Q: What does PBEsol give for sodium beryllate (Na2BeO2) (I4/mmm)?
A: The formation energy is -1.78 eV per atom.

Task: estimate the r2SCAN result for Cr3IrN (Pm-3m).
Answer: formation energy -0.35 eV per atom

Task: estimate the r2SCAN result for LiNO2 (Imm2).
Answer: shear modulus 21.1 GPa and Young's modulus 54.3 GPa

Q: What does optB86b-vdW give for barium iodate (Ba(IO3)2) (Cm)?
A: The volume is 18.4 Å³ per atom.

Task: estimate the r2SCAN result for NdMg6Pt3 (P-6m2).
Answer: formation energy -0.62 eV per atom

Task: estimate the r2SCAN result for fcc iridium (Fm-3m) (under uniaxial strain of +2.4% in the [001] direction).
Answer: density of states within about 0.2 eV of the Fermi level 0.891 states/eV per atom, mean Fermi velocity 8.114 10⁵ m/s, Drude plasma energy (mean over directions) 10.61 eV, Drude plasma energy (in the basal plane) 10.55 eV, Drude plasma energy (along c) 10.73 eV and resistivity times mean free path, ρλ (mean over directions) 3.777 10⁻¹⁶ Ω m²
Measurements on Ir (Fm-3m) find a product of resistivity and mean free path of 3.8 10⁻¹⁶ Ω m² (film, 295 K, by Fuchs' model, Fuchs-Sondheimer fit of resistivity against thickness).

Q: What does HSE06 give for Ag3Au5S4 (P-1)?
A: The calculated least direct gap is 1.82 eV.

Task: estimate the isotropic Eliashberg theory in r2SCAN result for SrMg6Cd2 (P4/mmm).
Answer: superconducting temperature by isotropic Eliashberg theory in r2SCAN 0.0 K

Q: What does PBEsol give for BaSrNbTiO6 (P4/nmm)?
A: The calculated band gap is 0.00 eV.

Q: What does r2SCAN+U give for Ca2CoTaO6 (C2/m) (no spin)?
A: The volume is 11.1 Å³ per atom.

Task: estimate the r2SCAN result for MoPt (P4/mmm).
Answer: density 15.95 g/cm³, energy above competing phases 72 meV/atom, cohesive energy 5.93 eV/atom and states at Fermi level 0.88 per eV per atom
In the lab, MoPt (phase not stated) shows a density of 15.7 g/cm³ (approximate).

Task: estimate the HSE06 result for selenium (Se) (C2/c).
Answer: calculated least direct gap 1.03 eV
Experimentally, Se (P3221) has a smallest direct gap of 1.95 eV (at an unstated temperature).